{"formula": "40.8Ta2O5-59.2TiO2 glass (mol%)", "xc": "r²SCAN", "remark": "a learned potential made the glass", "εs": 23.831}
{"formula": "cubic Mg2Si", "sg": "Fm-3m", "case": "uniaxial [111] strain of +0.8%", "xc": "PBEsol+D3(BJ)", "remark": "without LO-TO splitting", "highest phonon wavenumber at q = 0 (without LO–TO splitting) [1/cm]": 302, "lab value": "unstrained Mg2Si (Fm-3m): highest zone-centre phonon = 266.9 cm⁻¹ (300 K, infrared-active TO mode)"}
{"formula": "rhombohedral Cd2TeS", "sg": "R3m", "xc": "r2SCAN+rVV10 and r2SCAN", "square of the largest thickness-shear coupling factor k [%]": 1.5, "maximum e31,f [C/m²]": 0.19, "energy harvesting figure of merit in the optimum orientation [GPa]": 0.4}
{"formula": "monoclinic Ag2RuLa6", "sg": "P21/c", "xc": "r²SCAN", "DOS at the Fermi level [per eV per atom]": 0.94}
{"formula": "ZnCd2HgS4", "sg": "I-42m", "xc": "HSE06", "volumetric mass density [g/cm³]": 5.330, "mean nearest-neighbour (NN) spacing [Å]": 2.432, "a [Å]": 5.781, "cell length c [Å]": 11.54, "average of the 4 shortest interatomic distances from the Zn site [Å]": 2.360}
{"formula": "Mg5Zr", "sg": "C2/m", "xc": "r²SCAN", "stiffness coefficient c44 [GPa]": 11.9, "stiffness coefficient c55 [GPa]": 41.4, "stiffness coefficient c66 [GPa]": 48.3, "stiffness coefficient c15 [GPa]": -14.9, "stiffness coefficient c25 [GPa]": 6.5, "stiffness coefficient c35 [GPa]": 8.2}
{"formula": "monoclinic Cd4GeSiO8", "sg": "P2/m", "case": "biaxially strained by +0.8% in the (010) plane", "xc": "evGW0@r2SCAN", "computed VBM–CBM gap [eV]": 2.1}
{"formula": "orthorhombic ZnPtMg2", "sg": "Pmmn", "xc": "r²SCAN", "intraband plasma frequency [eV]": 7.24, "root-mean-square Fermi velocity [×10⁵ m/s]": 9.95, "ρ0 × λ [×10⁻¹⁶ Ω m²]": 9.71, "plasma frequency along the direction where it is lowest [eV]": 6.73, "largest principal value of ωp [eV]": 7.82, "product of resistivity and electron mean free path along the most favourable axis [×10⁻¹⁶ Ω m²]": 8.48}